At the r2SCAN+rVV10 level, NaS4YZn2 in #164 shows a magnetic moment of 0.0 μB per atom. According to r²SCAN, C40 Si2V in #181 has a modulus of rigidity (G) of 163 GPa and an E-modulus of 379 GPa. Experiment gives it a shear modulus of 147.9 GPa (single crystal, Hill average of measured single-crystal elastic constants) and a Young's modulus of 342.6 GPa (single crystal, Hill average of measured single-crystal elastic constants). According to r2SCAN+rVV10, C13H10N2O2 in #2 has a per-atom electron population of the occupied N(2p) states of 3.5 and a band center ε_2p − E_VBM of occupied N states of -3.31 eV. According to r²SCAN, Cu4GaNi15 in #123 has a shortest Ni–Cu bond length of 2.47 Å, a minimum Ni–Ni interatomic distance of 2.47 Å and a shortest Ni–Ga bond length of 2.48 Å. At the r2SCAN+rVV10 level, P3221 SiO2(10-10) on I-42d CaGeN2(100) shows a shortest interatomic distance across the interface of 1.69 Å. At the r2SCAN+rVV10 level, the (101) surface of SnTe in #62 (terminated by Sn over Sn, from the bulk band edges) shows a surface electron affinity (EA) of 4.1 eV. Experimentally, SnTe (cubic, Fm-3m) has a surface electron affinity of 4.5 eV (298 K). At the HSE level, ilmenite-type CuO3V in #148 shows an a-axis length of 4.937 Å, a unit-cell edge length c of 14.50 Å, a mass density of 5.289 g/cm³ and an average nearest-neighbor distance of 1.804 Å. At the r²SCAN level, CrLaS3 in #62 (temperature: 600 K) shows a median speed of heat-carrying phonons along the highest-κ direction of 2.0 km/s and a median lifetime of the phonons responsible for heat conduction along the easiest heat-flow direction of 3.3 ps. At the r2SCAN+U level, Suzuki phase Cl8MnNa6 shows a mean-field critical temperature of 0.62 K, a θ_CW of -1.9 K, a magnon bandwidth W of 0.13 meV and a spin-wave velocity along the fastest direction of 0.11 km/s. According to HSE, the (010) surface of BaF7MgMn in #14 (terminated by 2 F over BaF, from the bulk band edges) has a surface electron affinity (EA) of 3.7 eV. At the r²SCAN level, ilmenite LiNbO3 shows a modulus of rigidity (G) of 41 GPa and an E-modulus of 106 GPa. Experimentally, LiNbO3 (R3c) has a Young's modulus of 170 GPa. Experimentally, LiNbO3 (trigonal, R3c) has a shear modulus of 66.2 GPa (single crystal, 293 K, Hill average of single-crystal constants, adiabatic, resonance). According to r2SCAN+rVV10, Br8I2PaRb in #2 has a cell volume per atom of 37 A^3/atom. According to DFT-LDA, AlCa3 in #221 (remark: doubtful) has a density of states N(E) averaged over approximately E_F ± 0.2 eV of 1.455 states/eV per atom. At the r2SCAN+rVV10 level, C10H18CaO5 in #2 shows an E_above_hull of 56 meV atom⁻¹, an E_coh of 4.62 eV per atom and a mass density of 1.49 g/cm³. According to HSE06 + SOC, electrons in Ba(H2PO2)2 in Ccce has a highest power factor normalised by the relaxation time at room temperature of 3.7 ×10¹⁰ W/(m K² s), a highest power factor normalised by the relaxation time at 600 K of 10 ×10¹⁰ W/(m K² s) and a highest power factor normalised by the relaxation time at 900 K of 19 ×10¹⁰ W/(m K² s). At the r²SCAN level, Mg2Ni7 in C2/m shows a computed energy gap of 0.0 eV. According to r²SCAN, Au8CaMg2 in #12 has a Mg quadrupolar coupling magnitude of 2.46 MHz and a highest NQR transition frequency for Mg of 0.684 MHz. According to r²SCAN, AlCr3Mn2Se8 in #166 (temperature: 300 K) has a cutoff frequency for 50% of the phonon heat transport in 100 nm grains of 62 cm⁻¹ and a cutoff frequency for 90% of the phonon heat transport in 100 nm grains of 137 cm⁻¹. According to r²SCAN, Fe4HfSn in #216 has a magnetization of 1.25 T and a spin polarization P at the Fermi energy of -15 %. At the r²SCAN level, Mo2Ni3Si in #38 shows a worst-axis ρ_0λ of 25.4 ×10⁻¹⁶ Ω m² and a current spin polarisation P of 31 %. According to PET-OMAD-S+D3(BJ) (machine-learned potential), BaO18Pb2V6 in #5 has a minimum optical phonon frequency ω_min at the Γ point (imaginary modes negative) of 37.40 cm⁻¹. At the r2SCAN+rVV10 with HSE06 band edges level, a Vac_{F} center in C6H2PO2F5 in #4 (Wyckoff site 2a, x = 0.21, y = 0.46, z = 0.24) shows a (0/-1) CTL above the VBM of 3.08 eV and a (0/-1) CTL below the CBM of 1.96 eV. At the r2SCAN+D3(BJ) level, Cd2Ga2S5 in #164 (lattice parameters set to Mg2Ga2S5 values) shows a minimum optical phonon frequency ω_min at the Γ point (imaginary modes negative) of 38.65 cm⁻¹. According to r2SCAN shifted to the HSE06 gap, AgCs2CuF6 in #139 has an ordinary refractive index at 589 nm of 5.08 and an index of refraction along c at a wavelength of 589 nm of 4.27.